Simulation summary

formula; space group; system; theory; remark; result; measured
Au3ZnAl; Cmcm; -; r²SCAN; -; energy of formation -0.25 eV/atom; -
AlAu4Ag2Y; R-3m, No. 166; -; r²SCAN; -; "plasma frequency 5.92 eV; rms Fermi velocity 9.44 ×10⁵ m/s; resistivity times mean free path 13.7 ×10⁻¹⁶ Ω m²; lowest plasma frequency 5.24 eV; highest plasma frequency 6.23 eV; resistivity times mean free path along best axis 12.7 ×10⁻¹⁶ Ω m²"; -
BaPtSn2Si; I4mm; -; GGA-PBEsol; -; lowest optical phonon at the zone centre (negative if imaginary) 86.37 cm⁻¹; -
Bi2In2AuAg; F222, No. 22; -; HSE; doubtful: it relaxed to a cell whose proportions differ from the given one's by over 8%; density of states within about 0.2 eV of the Fermi level 0.326 states/eV per atom; -
Ni12SiSb3; P4/mmm, No. 123; -; r²SCAN; -; "field gradient Vzz (Si) -0.63 ×10²¹ V/m²; field gradient's asymmetry (Si) 0.00"; -
ZnO/Mg0.3125Cd0.125Zn0.5625O on ZnO(0001); -; -; HSE06 with spin–orbit coupling; this method failed a lab check: barrier for holes; hole barrier from the first layer into the second 0.122 eV; -
ZnAg2Ba2O2Se2; I4/mmm, No. 139; -; SevenNet-0+D3(BJ) (machine-learned potential); -; "shear modulus (Hill average) 27.89 GPa; Young's modulus (Hill average) 73.08 GPa; elastic constant C11 108.7 GPa; elastic constant C12 70.25 GPa; elastic constant C13 46.79 GPa; elastic constant C33 66.45 GPa"; -
Mg5P8; C2/m, No. 12; beryllium atom occupying a magnesium lattice site (site 3 of 3), site fraction 1/20; MACE-MPA-0 (machine-learned potential); -; substitution energy 1.71 eV; -
(110) GaSbS4 surface; I-4, No. 82; -; r2SCAN+rVV10; -; surface energy 0.39 J/m2; -
CsBiSe2; C2/c; -; r2SCAN+rVV10; -; "density 5.12 g/cm³; energy above competing phases 81 meV/atom; cohesive energy 3.03 eV/atom"; -
MoBa2O5; Pna21, No. 33; -; r²SCAN; signs depend on the cell's orientation; "Pockels coefficient (r33) 7.80 pm/V; Pockels coefficient (r13) 2.82 pm/V; Pockels coefficient (r23) 2.55 pm/V; Pockels coefficient (r42) 0.69 pm/V; Pockels coefficient (r51) 0.30 pm/V"; -
scrutinyite (lead(IV) oxide); -; at 4 GPa; GGA-PBEsol; -; volume 13.2 Å³/atom; PbO2 (Pbcn) at ambient pressure: volume = 13.49 Å³/atom (diffraction)
PrH2(110) deposited on Zr3GeO8(101); -; -; r2SCAN+rVV10; -; "shortest distance across 2.02 Å; interface dipole -0.60 eV"; -
Ag2Te4O11; P-1, No. 2; -; HSE; -; "assured density-of-states mass of the electrons in HSE06 1.00 mₑ; least vertical distance from the electrons' band to the next, near its edge, in HSE06, up to 5 eV 0.81 eV"; -
CuAl(S1−xSex)2 (x = 0.625); I-42d, No. 122; random substitutional alloy; r²SCAN; -; energy of formation -0.83 eV/atom; -
Zr2Zn3Ge; Pmm2; -; MACE-MPA-0 (machine-learned potential); -; lowest optical phonon at the zone centre (negative if imaginary) 65.47 cm⁻¹; -
(10-12) AgCuSr2As2 surface; P-6m2, No. 187; CuAs termination above 2 Sr and, on the other side, AgAs termination above 2 Sr; r²SCAN; -; "mean surface energy 0.74 J/m²; empty surface states below conduction bottom 0.20 eV; mean tensile surface stress averaged over directions 0.3 N/m"; -
Cu4La3SrO10; Pm, No. 6; -; r²SCAN; -; "mean Bader charge (Sr) 1.61 e; mean Bader charge (La) 2.14 e; mean Bader charge (Cu) 1.11 e; mean Bader charge (O) -1.25 e"; -
C12H6O2S2; P21/c; -; r2SCAN+rVV10; -; mean electron mass 11.00 m_e; -
WDyBa2O6; C2/m, No. 12; -; r2SCAN+U; -; distance to the next valence band of its spin 2.28 eV; -
FeYC; P4/nmm, No. 129; -; DFT-LDA; -; density of states within about 0.4 eV of the Fermi level 0.819 states/eV per atom; -
Ba6SbI5; C2/m, No. 12; 121Sb Mössbauer parameters; r2SCAN+rVV10; -; "isomer shift against InSb (Sb) 1.10 mm/s; quadrupole coupling (Sb) -0.24 mm/s; field gradient Vzz (Sb) 0.56 ×10²¹ V/m²; field gradient's asymmetry (Sb) 0.35"; -
CeSrKCl6; P-31c, No. 163; -; r2SCAN+U; -; "distance to the next valence band of its spin 0.00 eV; distance to the valence top of the other spin 2.19 eV"; -
Os4Si3Ge; R3, No. 146; -; GGA-PBEsol; without LO-TO splitting; top optical phonon 468 cm-1; -